We ran hybrid DFT (HSE06) on the thallium barium niobium oxide TlBa2NbO6 (Amm2, orthorhombic) and found that its E_form is -2.35 eV per atom. When AlPO4 (aluminum phosphate) (I-4, tetragonal) is calculated with DFT (r2SCAN), the E_form is -2.85 eV per atom. As measured, AlPO4 (phase not stated) has a formation enthalpy of -1733.8 kJ/mol (single crystal, 298 K). We ran r2SCAN+rVV10 on La4Ac2B2N7 (C2/m, monoclinic) and found that its E_form is -1.52 eV per atom. When the samarium thorium nitride SmThN2 (R-3m, rhombohedral) is calculated with DFT (r2SCAN), the E_form is -1.76 eV per atom. When SbSe (P-3m1, trigonal) is calculated with r2SCAN+rVV10, the E_form is -0.22 eV per atom. When the lithium nickel iron fluoride LiNiFe2F8 (P-1, triclinic) is calculated with r2SCAN+U, the E_form is -2.62 eV per atom. When the barium platinum phosphide BaPtP (P-6m2, hexagonal) is calculated with optB86b-vdW, the E_form is -1.09 eV per atom. We ran DFT (r2SCAN) on the lithium copper arsenide Li4CuAs2 (R3m, rhombohedral) and found that its E_form is -0.62 eV per atom. When rocksalt lanthanum monosulfide (Fm-3m, cubic) is calculated with PET-OMAD-S (machine-learned potential), the E_form is -2.07 eV per atom. In experiments on it, the formation enthalpy is -455 kJ/mol, or -2.36 eV/atom (298 K, thermochemical tables). We ran DFT (PBEsol) on the sodium lithium yttrium sulfide NaLi2Y3S6 (C2/m, monoclinic) and found that its E_form is -1.89 eV per atom. We ran DFT (r2SCAN) on Zr4CoBe (I422) and found that its E_form is -0.09 eV per atom. When SrCaNCl (R-3m, rhombohedral) is calculated with r2SCAN+rVV10, the E_form is -1.81 eV per atom.